crystal & space group & case & method & remark & computed band gap [eV] & measured \\
\hline
AsB$_2$Hf$_2$Ru$_5$ & P4/mbm, #127 & - & r²SCAN & - & 0.0 & - \\
Ta5Si & P2/m & - & HSE12s & doubtful & 0.0 & - \\
Mo$_2$O$_{11}$V$_2$ & R$\bar{3}$m, #166 & - & HSE & - & 1.8 & - \\
NaLiCdTiO4 & I-4 & +1.5% biaxial strain in the (001) plane & M08-SO & - & 6.8 & - \\
In3GaP3As & Amm2 & - & HISS+SOC & - & 1.6 & - \\
YScAu2Si2 & P3m1 & - & HSE & - & 0.0 & - \\
Ge8SSe3Te4 & R-3m & - & HSE & - & 0.5 & - \\
CaGa$_2$S$_4$ (calcium gallium sulfide) & Cccm, #66 & - & HSE & - & 3.8 & CaGa2S4 (orthorhombic, Fddd): band gap = 4.2 eV \\
CaK$_2$Se$_2$ & P$\bar{3}$m1, #164 & +1.6% (10$\bar{1}$0) biaxial strain, out-of-plane dimension fixed & RS-DDH & - & 3.3 & - \\
FHfRbSe$_2$ & P2$_1$/m, #11 & - & HSE & - & 2.1 & - \\
Sc5Pt4Sn & P4/mmm & - & LDA (VWN) & - & 0.0 & - \\
Co$_2$MgMn$_2$O$_8$ & Imm2, #44 & - & HSE & - & 3.2 & - \\
RbAlO2 & Fd-3m & - & r²SCAN & - & 4.3 & - \\
CuPt-ordered As$_2$GaIn & R3m, #160 & - & r²SCAN+rVV10 & - & 0.2 & Ga0.5In0.5As (alloy): band gap = 0.8 eV (polycrystal, 100 K, direct, n = 5e16 to 2.5e18 cm-3, photoconductivity) \\
O$_6$Ru$_2$Sr & P$\bar{3}$1m, #162 & - & HISS & - & 0.0 & band gap = 0.4 eV (single crystal, 10 K, Ru L3 RIXS) \\
PtSSe & F$\bar{4}$3m, #216 & - & HSE & - & 1.7 & - \\
HfO$_8$PbZr$_2$ & I$\bar{4}$2m, #121 & - & HSE & - & 3.6 & - \\
Br$_4$Cu$_2$RbTl & I222, #23 & - & HSE & - & 3.7 & - \\
FeOF (iron(III) oxyfluoride) & P4$_2$/m, #84 & - & HSE & - & 3.8 & - \\
HSSeV & R3m, #160 & - & r²SCAN+rVV10 & - & 0.9 & - \\
IrO$_{32}$Zr$_{15}$ & P1, #1 & - & r²SCAN & - & 0.6 & - \\
Cl$_5$I$_3$Pu$_3$ & Amm2, #38 & - & r²SCAN+rVV10 & - & 0.0 & - \\
cubic monocalcium silicate perovskite & Pm$\bar{3}$m, #221 & - & HSE & - & 5.8 & - \\
B$_6$MnTi$_2$ & R$\bar{3}$m, #166 & - & LDA & - & 0.0 & - \\
AuBr$_2$K$_5$O$_2$ & Pbam, #55 & - & HSE & - & 3.4 & - \\
Ni$_5$SnZn$_2$ & I4/mmm, #139 & - & HSE & - & 0.0 & - \\
BaS$_3$ (barium trisulfide) & P$\bar{4}$2$_1$m, #113 & - & revPBE0 & - & 3.3 & BaS3 (P-421m): optical gap = 2.6 eV (give or take 0.1, at room temperature, from a Tauc plot of transmittance, on a polycrystalline film) \\
HgO$_2$Zn & R$\bar{3}$m, #166 & (10$\bar{1}$0) in-plane biaxial strain of -0.8% & r²SCAN & doubtful: a label or description may not fit the structure that was computed & 1.1 & - \\
MgCr2O4 & Cmcm & - & r²SCAN0 & - & 5.5 & MgCr2O4 (Fd-3m): band gap = 2.98 eV (nanostructure) \\
ClPZn$_2$ & I$\bar{4}$2d, #122 & - & HSE & - & 3.0 & - \\
SiTeV & P4/nmm, #129 & nanosheet, 3-layer & HSE06+D3(BJ) & - & 0.0 & - \\
Ca$_6$PoSe$_5$ & C2/m, #12 & - & HSE & - & 2.6 & - \\